| compound | space group | case | method | remark | result | measured |
|---|---|---|---|---|---|---|
| rubidium auride | Pm-3m | - | DD-r2SCANH with spin-orbit coupling | - | DD-r2SCANH minimum direct gap minus fundamental gap 0.99 eV | - |
| dithionitronium hexafluoroarsenate | C2/m | - | DFT-HSE06 | - | theoretical smallest valence-to-conduction band separation at the same k-point 3.37 eV | - |
| AlB7P8 | Fmm2 | - | r2SCAN+rVV10 | - | average electron effective mass 0.30 m_0 | - |
| La2ScLuO6 | Pm | -0.5% uniaxial strain along [001] | CHGNet 0.3.0 (machine-learned potential) | - | ΔE vs. the undeformed cell 0.095 meV atom⁻¹; uniaxial stress (tension positive) -0.431 GPa | - |
| K2ZnTe2 | I4/mmm | - | an optimally tuned hybrid (PBE-based) | - | tuned fraction of short-range exact exchange 46.8 %; position variance ⟨r²⟩ − ⟨r⟩² of the tuning Wannier function 2.88 Å² | - |
| AgLa2PaO6 | R-3m | temperature: 300 | Boltzmann equation in PET-MAD, on a structure that the potential relaxed and DFT didn't | - | average lattice thermal conductivity at room temperature from the Boltzmann transport equation with a machine-learned potential 6.96 W/(m K); isotropic average of κl at room temperature in the absence of isotopic disorder (MLFF-based Boltzmann transport calculation) 7.02 W/(m K); avg. phonon linewidth/frequency (300 K, BTE, ML potential) 2.6 %; coherence (tunnelling) conductivity normalised to total κL at room temperature (BTE, MLIP force constants) 5 %; 4ph share of the total scattering rate of heat-carrying phonons at room temperature (phonon BTE with an ML potential) 6 %; MFP below which phonons contribute 50% of κ_lat at room temperature (ML potential, BTE) 40.1 nm | - |
| InTiTaO6 | P21/c | - | AMSET (r2SCAN's bands fitted to HSE06's, with spin-orbit coupling) | - | fraction of hole scattering due to polar phonons in the pure crystal at room temperature 87 % | - |
| β-cobalt monoaluminide | - | - | AM05 | - | DOS near EF (about ±0.2 eV) 0.421 states/eV per atom; Drude ħω_p (rms average over x, y and z) 4.060 eV; bulk resistivity × MFP, directional mean 16.81 10⁻¹⁶ Ω m² | - |
| PrPaB4C4 | P4/m | - | DFT-r2SCAN | 4f moments left out; the magnetic order is undecided | site magnetic moment (max.) 0.68 Bohr magnetons; magnetic polarization J 0.10 T; unsigned degree of spin polarisation at EF 11 %; lowest energy among non-FM spin configurations, referenced to FM -3 meV per magnetic atom | - |
| PTeO3F3 | Cc | - | DD-r2SCANH with spin-orbit coupling | - | theoretical band gap 8.33 eV | - |
| FeCoPd | P3m1 | - | DFT-PBE | - | DOS near EF (about ±0.4 eV) 1.121 states/eV per atom; spin polarisation of the electronic states near the Fermi level -64.55 %; largest atomic spin magnetic moment 2.749 Bohr magnetons | - |
| B2 caesium bromide | - | - | DFT-PBEsol | without LO-TO splitting | maximum zone-center phonon frequency (no LO-TO splitting) 69 cm⁻¹ | highest zone-centre phonon 76.39 cm⁻¹ (measured phonon dispersion) |
| AuPd2CuSn2 | P-3m1 | - | DFT-PBEsol | - | lowest optical-branch frequency at the BZ center (negative for an imaginary mode) 25.71 cm⁻¹ | - |
| gallium monosulfide | P-6m2 | free-standing 2D crystal, 2 monolayers | MACE-MPA-0+D3(BJ) (machine-learned potential) | - | cleavage energy 0.33 J m-2 | - |
| LiIr | P63/mmc | - | DFT-r2SCAN | - | theoretical band gap 0.00 eV | - |
| wurtzite aluminium nitride | - | (0001) biaxial strain, ε = -0.75% | DFT-PBEsol | - | lowest optical-branch frequency at the BZ center (negative for an imaginary mode) 232.3 cm⁻¹; orientation-averaged phonon thermal conductivity at room temperature 324.8 W/(m K); lattice contribution to the thermal conductivity normal to the c axis at room temperature 336.9 W/(m K); lattice thermal conductivity κL along c at room temperature 300.7 W/(m K); lattice thermal conductivity (κxx + κyy + κzz)/3 at room temperature with one isotope per element 325.2 W/(m K) | unstrained AlN (P63mc): thermal conductivity 260 W/(m K) (ceramic, >99.8% purity); unstrained AlN (wurtzite, P63mc): thermal conductivity 2.85 W/(cm K), or 285 W/(m K) (300 K, highest measured value) |
| hexagonal close-packed elemental lithium | - | uniaxial strain ε = -1.5% along [0001] | DFT-r2SCAN | - | in-plane ρ0 × λ (⊥ c) 9.821 10⁻¹⁶ Ω m²; ρ0λ along c 9.604 10⁻¹⁶ Ω m² | - |
| cristobalite-like germanium(IV) selenide | I-42d | - | DFT-r2SCAN | - | volume per atom 28.0 Å^3/atom | - |
| Ti2CAl MAX phase | P63/mmc | - | DFT-PBEsol | - | theoretical band gap 0.00 eV | band gap 0 eV (MAX phase, a metal, no gap) |
| beta-carborundum | - | uniaxial strain ε = +2% along [001] | GFN1-xTB (tight binding) | - | volume per atom 11.4 Å^3/atom | unstrained SiC (F-43m): volume 10.35 Å³/atom (diffraction) |
| VMo2C2 | Cmc21 | - | DFT-r2SCAN | - | E_form -0.31 eV per atom | - |
| GdSF | P4/nmm | - | r2SCAN+rVV10 | - | site magnetic moment (max.) 6.92 Bohr magnetons; magnetic polarization J 1.64 T; lowest energy among non-FM spin configurations, referenced to FM 1 meV per magnetic atom | - |
| Cs3In5Ga4 | I-4m2 | - | DFT-r2SCAN | - | calculated density 5.54 g cm⁻³; energy above the lowest-energy combination of other phases 0 meV atom⁻¹; cohesive energy 2.37 eV per atom | - |
| ordered Hf0.5Ti0.5C | P4/mmm | - | DFT-PBEsol | - | volume per atom 11.2 Å^3/atom | - |